Simulation summary

formula & symmetry & system & method & remark & result & experimental value \\
\hline
LaBi$_3$S$_6$ & P2$_1$/m, No. 11 & - & hybrid DFT (HSE06) & - & calculated bandgap energy 2.0 eV & - \\
niningerite (magnesium sulfide) & - & uniaxial [110] strain of -1.5% & SevenNet-0 (machine-learned potential) & - & energy relative to the unstrained structure 1.215 meV per atom; σ$_{uniaxial}$ (tensile > 0) -1.479 GPa & - \\
gallium(II) sulfide & - & two-dimensional crystal & DFT (PBE) & - & ionisation energy 6.3 eV & - \\
rock-salt ZrN & Fm-3m & -1% biaxial strain in the (001) plane & CHGNet 0.3.0 (machine-learned potential) & - & min. optical phonon freq. at Γ (imag. as negative) 265.6 cm⁻¹ & - \\
Pd2Sn & Pnma & - & DFT (r2SCAN) & - & calculated density 10.91 g cm⁻³; ΔE vs. competing phases -11 meV per atom; cohesive energy E$_c$ 4.32 eV atom⁻¹; Fermi-level density of states 0.36 per eV per atom & density = 11.08 g/cm³ (paolovite, calculated from cell, X-ray) \\
rhombohedral graphite (carbon) & R-3m, No. 166 & two-dimensional crystal, 3-layer stack & DFT (LDA) & - & cleavage energy E$_{cl}$ 0.1 J m⁻² & - \\
In$_6$MoO$_{12}$ & R-3, No. 148 & - & r2SCAN, of the electrons alone, at long wavelengths & - & real part of the refractive index 2.281; refractive index anisotropy (Δn) 0.081 & - \\
ordered Cs$_{1.75}$Rb$_{0.25}$Te$_{0.5}$S$_{2.5}$ & P1, No. 1 & - & r2SCAN+rVV10 & - & pressure coefficient of the mean refractive index 78.54 10⁻³ per GPa; largest stress-optical coefficient 73.8 per TPa; highest AO figure of merit for longitudinal acoustic waves 240.57 10⁻¹⁵ s³/kg; Brillouin figure (n⁷p²/ρv)_max 2755.7 10⁻⁹ m² s/kg & - \\
TiTaSi$_2$ & R-3m, No. 166 & - & DFT (PBEsol) & - & mean atomic volume 16 Å3/atom & - \\
CaAcV$_2$O$_6$ & Pmn2$_1$, No. 31 & - & PBEsol+DMFT at 600 K & - & smaller of the magnetic-ion shares of the valence and conduction band edge states in DMFT, taken as 0 when no gap exists or a wide band sets it 0.0 % & - \\
MnB4 & P21/c & no spin & DFT (r2SCAN) & - & formation energy from the elements -0.2 eV atom⁻¹ & - \\
ordered W$_{0.5}$Mo$_{0.5}$N & P-6m2, No. 187 & - & DFT (r2SCAN) & - & mean atomic volume 10 Å3/atom & - \\
TiGa2 & I4/mmm & - & DFT (r2SCAN) & - & resistivity–mean free path product in the basal plane 8.554 10⁻¹⁶ Ω m²; ρ$_0$ × λ (∥ c) 14.67 10⁻¹⁶ Ω m² & - \\
NaCl-type scandium arsenide & - & - & PET-OMAD-S (machine-learned potential) & - & formation energy from the elements -1.4 eV atom⁻¹ & formation enthalpy = -268 kJ/mol (298 K, thermochemical tables) \\
SrRuO3 & I4/mcm & -0.75% biaxial strain in the (001) plane & DFT (PBEsol) & - & magnetic moment 0.3 μB per atom & SrRuO3 (Pnma): net moment = 0.324 μB/atom (roughly, extrapolated to 0 K, by SQUID magnetometry, on a single crystal) \\
TiRu & Pm-3m, No. 221 & cell parameters taken from ZrRu & DFT (r2SCAN) & - & electron-phonon resistivity at 300 K 12 micro-ohm cm & - \\
ordered In$_{0.5}$Al$_{0.5}$Sb & P-4m2, No. 115 & at a pressure of 4 GPa & DFT (PBE) & - & min. optical phonon freq. at Γ (imag. as negative) 49.66 cm⁻¹ & - \\
BaIr$_2$P$_2$ & P3$_1$21, No. 152 & - & DFT (r2SCAN) & - & calculated density 9.54 g cm⁻³; ΔE vs. competing phases 271 meV per atom; cohesive energy E$_c$ 5.35 eV atom⁻¹; Fermi-level density of states 0.35 per eV per atom & - \\
TcClF$_3$ & P-4n2, No. 118 & - & hybrid DFT (HSE06) & - & calculated lowest direct bandgap 3.02 eV & - \\
LiZnAlF6 & P-31c & - & DFT (r2SCAN) & - & self-trapped hole (STH) binding energy 1.45 eV & - \\
LiSr$_2$CuAs$_2$ & Pmmn, No. 59 & - & r2SCAN+rVV10 & - & magnetic moment 0.0 μB per atom & - \\
Cu$_5$AuSi & R-3m, No. 166 & - & DFT (r2SCAN) & - & mean atomic volume 13 Å3/atom & - \\
zinc blende silicon carbide & - & uniaxial [001] strain of -3% & DFT (PBEsol) & - & min. optical phonon freq. at Γ (imag. as negative) 792.5 cm⁻¹ & - \\
Co$_3$Al$_8$(100) slab & C2/m, No. 12 & 8.1-Å-thick slab & DFT (r2SCAN) & doubtful: it includes the strain energy of another functional's geometry & γ$_{surf}$ 1.2 J m⁻² & - \\